Calculated properties

V2Ni5Rh2 (space group P-1) / r2SCAN / C_abs/V of a small sphere in water (400–700 nm) 8.7 μm²/μm³ / C_abs/V of a small sphere in water (700–1350 nm) 2.8 μm²/μm³
rock-salt CaS, valence-band holes / HSE06+SOC / maximum power factor per unit relaxation time (PF/τ) for Seebeck magnitudes ≥ 100 μV/K at 300 K 8.3 ×10¹⁰ W/(m K² s)
EuIrSi3 (space group I4mm, No. 107), (101) facet, half a layer of Eu termination above Si / r2SCAN / averaged surface energy E_surf 1.43 J/m² / mean tensile surface stress averaged over in-plane directions 1.8 N/m
CuNbO3 (space group C2/m), +1.5% uniaxial strain along [100] / DD-r2SCANH / theoretical smallest valence-to-conduction band gap at the same k-point 2.620 eV; vs experiment: unstrained CuNbO3 (C2/m): smallest direct gap = 2.09 eV (powder, diffuse reflectance)
Pd2Sn4Sb (space group R-3m, No. 166) / r2SCAN / orbital-resolved DOS at EF for Pd 4d (eV⁻¹ per Pd atom) 0.24 / orbital-resolved DOS at EF for Sn 5s (eV⁻¹ per Sn atom) 0.13 / orbital-resolved DOS at EF for Sn 5p (eV⁻¹ per Sn atom) 0.39 / orbital-resolved DOS at EF for Sb 5s (eV⁻¹ per Sb atom) 0.077 / orbital-resolved DOS at EF for Sb 5p (eV⁻¹ per Sb atom) 0.54
C9H10N4O3 (space group P-1) / r2SCAN+rVV10 shifted to the HSE06 gap / n(589 nm) at 12° from the b axis 1.69 / index of refraction at 589 nm for light polarized 8° from the c-axis 1.76 / n (λ = 589 nm, E at 37° to a) 2.10
ordered In1.5Ga0.5O3 (space group Cmc2_1, No. 36) / r2SCAN (remark: has imaginary modes) / softest phonon mode frequency (negative if unstable) -72 cm-1 / phonon cutoff frequency 709 cm-1 / highest LO phonon frequency at Γ 709 cm-1
RbBaAsI6 (space group P312) / r2SCAN+rVV10 / Vzz(I) 47.9 ×10²¹ V/m² / asymmetry parameter η of the I EFG tensor 0.25 / I quadrupolar coupling constant CQ (absolute value) 797 MHz / highest ν_NQR(I) 236 MHz